| Formula | Space group | System | Functional | Result | measured |
|---|---|---|---|---|---|
| Ge | P4_32_12, tetragonal | -1.5% isotropic strain within the (001) plane | Tersoff (force field) | volume 21.5 Å³/atom | unstrained Ge (P43212): volume = 20.45 Å³/atom (diffraction) |
| Sc5Nb | Cmmm, orthorhombic | - | r2SCAN | site moments (Nb) -0.18 μB | - |
| C4H16Cl4N2O2Pd | P2_1/c, monoclinic | - | HSE06 | theoretical band gap 3.57 eV | - |
| Zr2TiSe6 | C2/m, monoclinic | - | r²SCAN+rVV10 | hole mass (at 26° from the normal to the ab plane) 0.31 m_e; hole mass (along b) 0.34 m_e; hole mass (at 2° from [10−1]) 0.46 m_e | - |